{"formula": "CrNi4", "sg": "I4/m, No. 87", "xc": "DFT-r2SCAN", "remark": "metallic, and in good metals electrons carry most of the heat", "bulk-to-shear modulus ratio": 1.98, "speed of sound (longitudinal) [km s⁻¹]": 6.17, "shear sound velocity [km s⁻¹]": 3.39, "average elastic wave velocity v_m [km s⁻¹]": 3.78, "Debye temperature (Θ_D) [K]": 509, "κ_L,min [W m-1 K-1]": 1.5}
{"formula": "La6MgGe2S14", "sg": "P3, No. 143", "xc": "DFT-r2SCAN", "bulk-to-shear modulus ratio": 1.92, "speed of sound (longitudinal) [km s⁻¹]": 4.97, "shear sound velocity [km s⁻¹]": 2.75, "average elastic wave velocity v_m [km s⁻¹]": 3.07, "Debye temperature (Θ_D) [K]": 317, "κ_L,min [W m-1 K-1]": 0.70}
{"formula": "Sr4Pt3Si", "sg": "Pmm2", "xc": "DFT-r2SCAN", "remark": "metallic, and in good metals electrons carry most of the heat", "bulk-to-shear modulus ratio": 2.41, "speed of sound (longitudinal) [km s⁻¹]": 3.23, "shear sound velocity [km s⁻¹]": 1.67, "average elastic wave velocity v_m [km s⁻¹]": 1.87, "Debye temperature (Θ_D) [K]": 184, "κ_L,min [W m-1 K-1]": 0.40}
{"formula": "Na3Sc2(PO4)3", "sg": "Cc, No. 9", "xc": "DFT-r2SCAN", "bulk-to-shear modulus ratio": 1.87, "speed of sound (longitudinal) [km s⁻¹]": 7.32, "shear sound velocity [km s⁻¹]": 4.09, "average elastic wave velocity v_m [km s⁻¹]": 4.55, "Debye temperature (Θ_D) [K]": 576, "κ_L,min [W m-1 K-1]": 1.6}
{"formula": "ScCu2Zn", "sg": "Fm-3m, No. 225", "xc": "DFT-r2SCAN", "remark": "metallic, and in good metals electrons carry most of the heat", "bulk-to-shear modulus ratio": 3.34, "speed of sound (longitudinal) [km s⁻¹]": 4.79, "shear sound velocity [km s⁻¹]": 2.22, "average elastic wave velocity v_m [km s⁻¹]": 2.50, "Debye temperature (Θ_D) [K]": 305, "κ_L,min [W m-1 K-1]": 0.87}
{"formula": "V5P4", "sg": "I4/m, No. 87", "xc": "DFT-r2SCAN", "remark": "metallic, and in good metals electrons carry most of the heat", "bulk-to-shear modulus ratio": 1.51, "speed of sound (longitudinal) [km s⁻¹]": 6.92, "shear sound velocity [km s⁻¹]": 4.11, "average elastic wave velocity v_m [km s⁻¹]": 4.55, "Debye temperature (Θ_D) [K]": 560, "κ_L,min [W m-1 K-1]": 1.4}
{"formula": "Er6IrI10", "sg": "P-1, No. 2", "xc": "r²SCAN+rVV10", "bulk-to-shear modulus ratio": 1.50, "speed of sound (longitudinal) [km s⁻¹]": 2.53, "shear sound velocity [km s⁻¹]": 1.50, "average elastic wave velocity v_m [km s⁻¹]": 1.66, "Debye temperature (Θ_D) [K]": 150, "κ_L,min [W m-1 K-1]": 0.28}
{"formula": "Sc2MgPt4Al", "sg": "P4/mmm, No. 123", "xc": "DFT-r2SCAN", "remark": "metallic, and in good metals electrons carry most of the heat", "bulk-to-shear modulus ratio": 3.36, "speed of sound (longitudinal) [km s⁻¹]": 4.33, "shear sound velocity [km s⁻¹]": 2.00, "average elastic wave velocity v_m [km s⁻¹]": 2.25, "Debye temperature (Θ_D) [K]": 265, "κ_L,min [W m-1 K-1]": 0.72}
{"formula": "Y4AsTe3", "sg": "I4/mmm", "xc": "r²SCAN+rVV10", "remark": "metallic, and in good metals electrons carry most of the heat", "bulk-to-shear modulus ratio": 1.98, "speed of sound (longitudinal) [km s⁻¹]": 4.39, "shear sound velocity [km s⁻¹]": 2.41, "average elastic wave velocity v_m [km s⁻¹]": 2.69, "Debye temperature (Θ_D) [K]": 264, "κ_L,min [W m-1 K-1]": 0.56}
{"formula": "CaGeIrO6", "sg": "P-31c", "xc": "DFT-r2SCAN", "bulk-to-shear modulus ratio": 2.08, "speed of sound (longitudinal) [km s⁻¹]": 5.72, "shear sound velocity [km s⁻¹]": 3.10, "average elastic wave velocity v_m [km s⁻¹]": 3.46, "Debye temperature (Θ_D) [K]": 445, "κ_L,min [W m-1 K-1]": 1.2}
{"formula": "MnTaS4", "sg": "Pmn21, No. 31", "xc": "r²SCAN+rVV10", "remark": "metallic, and in good metals electrons carry most of the heat", "bulk-to-shear modulus ratio": 1.59, "speed of sound (longitudinal) [km s⁻¹]": 3.76, "shear sound velocity [km s⁻¹]": 2.20, "average elastic wave velocity v_m [km s⁻¹]": 2.44, "Debye temperature (Θ_D) [K]": 271, "κ_L,min [W m-1 K-1]": 0.63}
{"formula": "Sr2Pt2Sb", "sg": "C2/c, No. 15", "xc": "r²SCAN+rVV10", "remark": "metallic, and in good metals electrons carry most of the heat", "bulk-to-shear modulus ratio": 2.26, "speed of sound (longitudinal) [km s⁻¹]": 3.60, "shear sound velocity [km s⁻¹]": 1.90, "average elastic wave velocity v_m [km s⁻¹]": 2.12, "Debye temperature (Θ_D) [K]": 218, "κ_L,min [W m-1 K-1]": 0.49}
{"formula": "Sr4MnRuO8", "sg": "Cmmm, No. 65", "xc": "r²SCAN+U", "bulk-to-shear modulus ratio": 2.43, "speed of sound (longitudinal) [km s⁻¹]": 5.99, "shear sound velocity [km s⁻¹]": 3.09, "average elastic wave velocity v_m [km s⁻¹]": 3.46, "Debye temperature (Θ_D) [K]": 430, "κ_L,min [W m-1 K-1]": 1.2}
{"formula": "Sr2MgRh4P3", "sg": "P-4m2, No. 115", "xc": "DFT-r2SCAN", "remark": "metallic, and in good metals electrons carry most of the heat", "bulk-to-shear modulus ratio": 2.31, "speed of sound (longitudinal) [km s⁻¹]": 5.45, "shear sound velocity [km s⁻¹]": 2.85, "average elastic wave velocity v_m [km s⁻¹]": 3.19, "Debye temperature (Θ_D) [K]": 367, "κ_L,min [W m-1 K-1]": 0.93}
{"formula": "MgGeTeO6", "sg": "P-31c, No. 163", "xc": "DFT-r2SCAN", "bulk-to-shear modulus ratio": 1.75, "speed of sound (longitudinal) [km s⁻¹]": 6.68, "shear sound velocity [km s⁻¹]": 3.80, "average elastic wave velocity v_m [km s⁻¹]": 4.23, "Debye temperature (Θ_D) [K]": 569, "κ_L,min [W m-1 K-1]": 1.6}
{"formula": "Ba2Mg16In", "sg": "R3m", "xc": "DFT-r2SCAN", "remark": "metallic, and in good metals electrons carry most of the heat", "bulk-to-shear modulus ratio": 1.32, "speed of sound (longitudinal) [km s⁻¹]": 5.09, "shear sound velocity [km s⁻¹]": 3.13, "average elastic wave velocity v_m [km s⁻¹]": 3.45, "Debye temperature (Θ_D) [K]": 345, "κ_L,min [W m-1 K-1]": 0.71}
{"formula": "NpOSe", "sg": "P4/nmm", "xc": "DFT-r2SCAN", "remark": "metallic, and in good metals electrons carry most of the heat", "bulk-to-shear modulus ratio": 1.75, "speed of sound (longitudinal) [km s⁻¹]": 4.43, "shear sound velocity [km s⁻¹]": 2.52, "average elastic wave velocity v_m [km s⁻¹]": 2.80, "Debye temperature (Θ_D) [K]": 320, "κ_L,min [W m-1 K-1]": 0.78}
{"formula": "Mg2CrO2(BO3)", "sg": "Pbam, No. 55", "xc": "r²SCAN+U", "bulk-to-shear modulus ratio": 1.77, "speed of sound (longitudinal) [km s⁻¹]": 9.01, "shear sound velocity [km s⁻¹]": 5.12, "average elastic wave velocity v_m [km s⁻¹]": 5.69, "Debye temperature (Θ_D) [K]": 804, "κ_L,min [W m-1 K-1]": 2.4}
{"formula": "2H-NbS2", "sg": "P63/mmc, No. 194", "xc": "r²SCAN+rVV10", "bulk-to-shear modulus ratio": 1.55, "speed of sound (longitudinal) [km s⁻¹]": 4.62, "shear sound velocity [km s⁻¹]": 2.72, "average elastic wave velocity v_m [km s⁻¹]": 3.01, "Debye temperature (Θ_D) [K]": 333, "κ_L,min [W m-1 K-1]": 0.77, "experimental value": "Debye temperature = 259 K (2H, calorimetric, heat capacity)"}
{"formula": "Pt4AuZn", "sg": "P4/mmm", "xc": "DFT-r2SCAN", "remark": "metallic, and in good metals electrons carry most of the heat", "bulk-to-shear modulus ratio": 3.78, "speed of sound (longitudinal) [km s⁻¹]": 4.00, "shear sound velocity [km s⁻¹]": 1.77, "average elastic wave velocity v_m [km s⁻¹]": 2.00, "Debye temperature (Θ_D) [K]": 240, "κ_L,min [W m-1 K-1]": 0.68}
{"formula": "full-Heusler LiPd2Ge", "xc": "DFT-r2SCAN", "remark": "metallic, and in good metals electrons carry most of the heat", "bulk-to-shear modulus ratio": 4.02, "speed of sound (longitudinal) [km s⁻¹]": 4.50, "shear sound velocity [km s⁻¹]": 1.95, "average elastic wave velocity v_m [km s⁻¹]": 2.20, "Debye temperature (Θ_D) [K]": 274, "κ_L,min [W m-1 K-1]": 0.82, "experimental value": "Debye temperature = 244 K (from the heat capacity's T³ term, on a polycrystal)"}
{"formula": "La2YAs2", "sg": "P4/mbm, No. 127", "xc": "r²SCAN+rVV10", "remark": "metallic, and in good metals electrons carry most of the heat", "bulk-to-shear modulus ratio": 1.79, "speed of sound (longitudinal) [km s⁻¹]": 4.39, "shear sound velocity [km s⁻¹]": 2.48, "average elastic wave velocity v_m [km s⁻¹]": 2.76, "Debye temperature (Θ_D) [K]": 273, "κ_L,min [W m-1 K-1]": 0.58}
{"formula": "Rb2PtH6", "sg": "Fm-3m, No. 225", "xc": "DFT-r2SCAN", "bulk-to-shear modulus ratio": 2.11, "speed of sound (longitudinal) [km s⁻¹]": 2.56, "shear sound velocity [km s⁻¹]": 1.38, "average elastic wave velocity v_m [km s⁻¹]": 1.54, "Debye temperature (Θ_D) [K]": 178, "κ_L,min [W m-1 K-1]": 0.45}
{"formula": "YAgGa", "sg": "Imm2, No. 44", "xc": "DFT-r2SCAN", "remark": "metallic, and in good metals electrons carry most of the heat", "bulk-to-shear modulus ratio": 1.76, "speed of sound (longitudinal) [km s⁻¹]": 4.57, "shear sound velocity [km s⁻¹]": 2.60, "average elastic wave velocity v_m [km s⁻¹]": 2.89, "Debye temperature (Θ_D) [K]": 312, "κ_L,min [W m-1 K-1]": 0.72}